Calculations on SnGe3SeTe3 (Cm) with AM05 (remark: doubtful) yield an effective mass of electrons of 0.21 m0.

As measured, InSe (R3m) has a C33 of 36 GPa. With LDA, we obtain for 3R-InSe a stiffness matrix element C33 of 53.78 GPa and a stiffness matrix element C44 of 15.18 GPa.